Al2PdHf [Cmcm] / r2SCAN / Hf 5d electron count per atom (filled states): 3.0 / occupied Hf 5d band center relative to the Fermi level: -2.53 eV / Pd 4d electron count per atom (filled states): 9.2 / occupied Pd 4d band center relative to the Fermi level: -4.60 eV / Al 3p electron count per atom (filled states): 2.3 / occupied Al 3p band center relative to the Fermi level: -3.62 eV
3R β-CuCNS [R3m], +2% uniaxial strain along [11-20] / PBEsol+D3(BJ) / calculated direct gap Eg,dir: 2.343 eV [measured: CuCNS (rhombohedral beta-CuCNS, R3m): smallest direct gap = 3.84 eV (film, UV-vis absorption)]
PuPO4F [Pnma] / r2SCAN+U / magnetic moment at the Pu site: 3.54 Bohr magnetons
Sc2SbTe [R-3m] / r2SCAN+rVV10 / real part of the relative permittivity at 633 nm: 6.8 / imaginary permittivity ε″ at 633 nm: 8.4